Simulation summary

HSE06+D3(BJ) run on C₈H₁₈N₂O₄ [#12], pressure: 3 GPa finished: mean atomic volume = 7.1 Å³/atom; vs measured: C8H18N2O4 (C2/m) at ambient pressure: volume = 8.38 Å³/atom (298 K, diffraction)
DD-RSH-CAM run on tetrafluorogermane [#217], pressure: 2 GPa finished: theoretical VBM–CBM gap = 13.27 eV
LDA run on CsTaO3 [Pm-3m] finished: theoretical VBM–CBM gap = 1.71 eV
r2SCAN run on YSc₄Ir₅ [#123] finished: bulk elastic modulus = 171 GPa
r2SCAN run on NaU₃O₅S₃ [#189] finished: U 6d orbital occupancy per atom = 1.8, centre of gravity of the occupied U 6d states with respect to the top of the valence band = -4.28 eV, U 5f orbital occupancy per atom = 2.6, centre of gravity of the occupied U 5f states with respect to the top of the valence band = -1.84 eV, O 2p orbital occupancy per atom = 4.5, centre of gravity of the occupied O 2p states with respect to the top of the valence band = -3.83 eV
PBEsol run on W₈Pt [#139], pressure: 8 GPa finished: mean atomic volume = 15.3 Å³/atom
r2SCAN run on NaLaNb₂O₇ [#119] finished: mass density = 4.73 g cm⁻³, energy above the lowest-energy combination of other phases = 53 meV per atom, crystal binding energy relative to isolated atoms = 6.49 eV/atom
r2SCAN run on Li2LaAlH8 [P-1] finished: principal EFG component V_zz at the Li site = -0.146 ×10²¹ V/m², asymmetry parameter of the electric field gradient at Li = 0.75, unsigned quadrupole coupling constant (QCC) of Li = 0.141 MHz, highest pure quadrupole resonance frequency of lithium = 0.077 MHz, principal EFG component V_zz at the La site = -8.89 ×10²¹ V/m², asymmetry parameter of the electric field gradient at La = 0.96
r2SCAN run on Y₃Pd₄Si₄ [#71] finished: CIE L* = 74, CIE 1976 a* coordinate = 1, CIELAB b* (+ yellow, − blue) = 0.00, C*_ab = 1
HSE06 + SOC run on BiP₅ [#11], free holes finished: Seebeck coefficient α for a doping density of 1e+18/cm³ at 600 K = -14 uV/K, Seebeck coefficient α for a doping density of 1e+19/cm³ at 600 K = -9 uV/K, Seebeck coefficient α for a doping density of 1e+20/cm³ at 600 K = 45 uV/K, Seebeck coefficient α for a doping density of 1e+21/cm³ at 600 K = 34 uV/K
r2SCAN run on Y4Ir3Au [P4/mmm] finished: log-log slope of magnetic moment versus volume = 3.38, modulus of hydrostatic compression = 122 GPa
r2SCAN+U+rVV10 run on CsFe₂PdCl₈ [#12] finished: largest magnetic moment from the spin density integrated over an atomic sphere = 3.83 Bohr magnetons
r2SCAN run on Heusler MgNi₂Sb finished: unscreened Drude plasma energy = 5.72 eV, lowest plasmon frequency = 1.29 eV, above-plasmon transparency window width = 0.00 eV, solar absorptance at zero transmittance = 44 %, visible light transmittance of a 10 nm film = 18 %, average interband dielectric loss factor ε″ over the 800–2500 nm band = 2.9
PBEsol run on Ni₂CuIn₅ [#44] finished: density of electronic states g(E) within roughly 0.2 eV on either side of the Fermi level = 0.469 states/eV per atom
r2SCAN+rVV10 run on molybdenite (moly disulfide) [#194] finished: m_h (∥ ab) = 0.77 m_e, hole eff. mass (c direction) = 0.80 m_e; vs measured: hole mass = 0.8 m_e (2H, in the basal plane, 20 K, ARPES)
r2SCAN run on Mg₈Ir₂In [#12] finished: energy width ΔE of the hyperbolic window = 0.00 eV, average interband dielectric loss factor ε″ over the 800–2500 nm band = 49
r2SCAN run on La₉Ru₂Sn₃ [#164] finished: mass density = 6.654 g cm⁻³, average nearest-neighbor distance ⟨d_NN⟩ = 2.902 angstrom, cell parameter a = 7.511 angstrom, c = 9.238 angstrom, ⟨d_NN⟩ (Ru site, 6-fold coordination) = 2.710 angstrom
r2SCAN run on TaNiAu [Imm2] finished: Drude plasma frequency = 4.49 eV, RMS Fermi velocity = 4.73 ×10⁵ m/s, electrical resistivity times electron MFP = 11.8 ×10⁻¹⁶ Ω m², ω_p,min = 3.18 eV, highest plasma frequency ω_p in any direction = 5.97 eV, resistivity scaling figure of merit ρλ for the best axis = 6.82 ×10⁻¹⁶ Ω m²
r2SCAN+rVV10 run on W₄Se₂STe₅ [#8] finished: mean atomic volume = 23.8 Å³/atom
r2SCAN+rVV10 run on strontium acetylide [#136] finished: mean atomic volume = 20.4 Å³/atom; vs measured: SrC2 (I4/mmm): volume = 19.09 Å³/atom (diffraction)
r2SCAN+rVV10 run on orthorhombic Mg₂PN₃ (100) on a monoclinic Ga₂O₃ (100) substrate finished: interface separation energy = 0.774 J/m2, shortest distance across the interface = 2.06 angstrom, interfacial dipole energy = -0.815 eV
r2SCAN run on WMnAs₂ [#31] finished: Drude plasma frequency = 1.84 eV, RMS Fermi velocity = 2.87 ×10⁵ m/s, electrical resistivity times electron MFP = 43.9 ×10⁻¹⁶ Ω m², ω_p,min = 1.75 eV, highest plasma frequency ω_p in any direction = 1.95 eV, resistivity scaling figure of merit ρλ for the best axis = 40.6 ×10⁻¹⁶ Ω m²
r2SCAN run on TbTmSi₂O₇ [#5] finished: mean atomic volume = 12.8 Å³/atom
HSE06 run on PdBr2 [Pa-3] finished: density of electronic states g(E) within roughly 0.4 eV on either side of the Fermi level = 0.503 states/eV per atom
r2SCAN run on Sr4Ca3Mg [P4/mmm], (100) surface, ending in half a plane of Sr over Ca3Mg finished: E_vac − E_F = 2.72 eV
r2SCAN run on potassium fluorotrioxochromate(VI) [#1] finished: hole effective mass m_h* at 5° from [010] = 8.0 m_e, effective mass of holes at an angle of 17° to [111] = 33 m_e
HSE06 run on 4H-SiC [P63mc], P on C's site next to vanadium (V, which isn't a vacancy) on Si's site finished: charge-state transition level (2+/+) referenced to the VBM = 0.66 eV, charge-state transition level (2+/+) under the CBM = 2.48 eV, charge-state transition level (+/0) referenced to the VBM = 1.51 eV, donor ionization energy (+/0) = 1.63 eV
PBEsol run on K2CdSnS4 [I-4], at 0.5 GPa finished: static ε_r = 11.8
r2SCAN+rVV10 run on amorphous Hf74Si26 oxynitride with 43% N (remark: a learned potential made the glass) finished: minimum thermal conductivity at 300 K (Cahill-Pohl model) = 0.98 W m⁻¹ K⁻¹, Cahill–Pohl κ_min in the high-temperature limit = 1.1 W m⁻¹ K⁻¹, longitudinal sound velocity v_l = 5.15 km/s, transverse sound velocity v_t = 2.73 km/s
r2SCAN run on CePd₂Sn₃ [#57] finished: mean atomic volume = 22.7 Å³/atom
r2SCAN+rVV10 shifted to the HSE06 gap run on C₁₄H₁₃NO₂ [#2] finished: direct absorption edge (α = 1 μm⁻¹) = 3.06 eV, theoretical absorption edge offset above E_g = 0.02 eV, direct absorption edge (α = 10 μm⁻¹) = 3.10 eV, direct contribution to the absorption coefficient at 589 nm = 0.00 per μm, limiting efficiency of a 0.5-micrometre-thick solar cell based on the direct absorption spectrum = 3.8 %
r2SCAN run on Y₂Cu₅Al₅ [#47] finished: optical dielectric constant (real part, 633 nm) = 3.0, Im(ε) at 633 nm = 21